DFT results

Formula, Symmetry, System, Theory, Result, observed
MgPdZn, P4/nmm, -, DFT (PBEsol), net magnetic moment μ 0.00 μB per atom, -
F₂LaLuO₂, No. 15, -, hybrid DFT (HSE06), calculated direct gap Eg^dir 6.26 eV; mass per unit volume 7.03 g/cc; E_hull (compound itself excluded from the hull) 18 meV per atom, -
VCr₄Al₂C₃ (vanadium chromium aluminum carbide), No. 166, -, DFT (r2SCAN), incompressibility 151 GPa, -
CsLiCl2, P4/nmm, -, DFT (PBE), net magnetic moment μ 0.00 μB per atom, -
Fe₄HgPb intermetallic, No. 187, -, MACE-MPA-0 (machine-learned potential), lowest zone-center optical phonon frequency (negative if imaginary) -59.79 cm⁻¹, -
LaScO3, Imma, -, hybrid DFT (HSE06), calculated energy gap 5.57 eV, LaScO3 (Pnma): band gap 6.0 eV (onset of optical conductivity)
Ge₄LiMn₆Sb₂, No. 191, -, DFT (r2SCAN), maximum local moment m_max 3.20 μB; magnetisation μ0M 0.99 T; absolute value of the spin polarization at EF 15 %; energy gain of the FM state over the most stable alternative spin configuration 22.6 meV per magnetic atom, -
half-Heusler titanium cobalt antimonide, -, -, DFT (r2SCAN), mass per unit volume 7.57 g/cc; E_hull (compound itself excluded from the hull) -280 meV per atom; cohesion energy 4.64 eV per atom, -
LiNbO3-type lead nickelate, -, -, "r2SCAN+U fit to orders, Monte Carlo", Néel point from a spin-model fit to magnetic orders 131 K, -
Ge2N2O, Cc, -0.5% uniaxial strain along [010], DFT (PBEsol), calculated direct band gap 2.695 eV, -
La3EuO4Se2, P3m1, -, the free ion's multiplets, effective paramagnetic moment μ_eff of the isolated f-electron ion at 300 K 3.1 μB, -
AlCNS₂, No. 11, -, DFT (LDA), V/N 16.4 Å³ per atom, -
Al2BAs3, P3m1, +1.2% shear strain between [1-100] and [0001], HSE06@PBE, calculated direct band gap 1.136 eV, -
SrLuCuS3, Cmcm, -, DFT (r2SCAN), V/N 21.1 Å³ per atom, "volume 21.15 Å³/atom (298 K, diffraction)"
S₄W₂Xe, No. 187, -, r2SCAN+rVV10, net magnetic moment μ 0.00 μB per atom, -
K3AlO3, C2/m, -, "an estimate of Eu²⁺'s light (r2SCAN+U ΔSCF and a learned potential's force constants, scaled to measurement)", Eu²⁺ 5d-4f PL energy (est.) 2.12 eV, -
LaPdH₄ (lanthanum palladium hydride), No. 63, -, DFT (PBEsol), "net transport spin polarization along the majority-spin direction 0.0 %; plasma frequency anisotropy ωp,max/ωp,mid 1.2", -
Ce4MgCo6Ge6, Im-3m, -, DFT (r2SCAN), V/N 17.4 Å³ per atom, -
BiSn₂Te₂ (bismuth tin telluride), No. 166, -, DFT (r2SCAN), width of the hyperbolic energy window 0.00 eV; C* value in CIELAB colour space 2; CIELAB L* 90; redness (a*) 1; CIELAB b* -2; lowest principal plasma energy 6.38 eV, -
RbNaCoO3, Cmcm, -, r2SCAN+U, V/N 14.1 Å³ per atom, -
Ba₂FHSb₂, No. 6, -, r2SCAN+rVV10, ΔHf -1.60 eV per atom, -
BaO₃Sb, No. 148, -, hybrid DFT (HSE06), calculated direct gap Eg^dir 2.73 eV, "BaO3Sb (breathing-distorted cubic perovskite, Fm-3m): smallest direct gap 2.54 eV (powder, 300 K, diffuse reflectance spectroscopy)"
InCr3Se6, R-3, -, "r2SCAN, averaged at 300 K", mean hole effective mass mh* 0.67 m_0, -
K2CrO4, Fd-3m, -, r2SCAN+U, ΔHf -1.98 eV per atom, K2CrO4 (Pnma): formation enthalpy -1403.7 kJ/mol (298 K)